zirconium monosulfide (P4/nmm, No. 129); r²SCAN; mean atomic volume: 18.0 Å³ per atom; vs experiment: volume = 19.88 Å³/atom (diffraction)
rock-salt LaS (Fm-3m), at 0.5 GPa; PBE+D3; mean atomic volume: 24.6 Å³ per atom; vs experiment: LaS (Fm-3m) at ambient pressure: volume = 25.08 Å³/atom (diffraction)
rock-salt SrSe (Fm-3m), -1.6% uniaxial strain along [110]; r²SCAN+D3(BJ); mean atomic volume: 30.1 Å³ per atom; vs experiment: unstrained SrSe (Fm-3m): volume = 30.23 Å³/atom (diffraction)
CCuSc3 (Pm-3m, No. 221); r²SCAN+rVV10; mean atomic volume: 17.7 Å³ per atom
Li2LaNi2 (I4/mmm); r²SCAN+rVV10; mean atomic volume: 17.5 Å³ per atom
Be2NbSi2Y (P-3m1, No. 164); r²SCAN; mean atomic volume: 14.9 Å³ per atom
CdMg3Sm2 (R-3m, No. 166); r²SCAN; mean atomic volume: 25.6 Å³ per atom
mercury(I) perrhenate (R-3, No. 148); r²SCAN+rVV10; mean atomic volume: 18.7 Å³ per atom
lithium antimonide (Fm-3m, No. 225), at p = 4.5 GPa; PET-OMAD-S (machine-learned potential); mean atomic volume: 15.3 Å³ per atom; vs experiment: Li3Sb (Fm-3m) at ambient pressure: volume = 17.64 Å³/atom (diffraction)
InAlN2 (R3m), -3% biaxial strain in the (0001) plane; PET-OMAD-S+D3(BJ) (machine-learned potential); mean atomic volume: 12.1 Å³ per atom
Au2Cs4O (I4/mmm, No. 139); r²SCAN; mean atomic volume: 43.1 Å³ per atom
hcp hafnium; GGA-PBEsol; mean atomic volume: 21.5 Å³ per atom; vs experiment: volume = 22.35 Å³/atom (diffraction)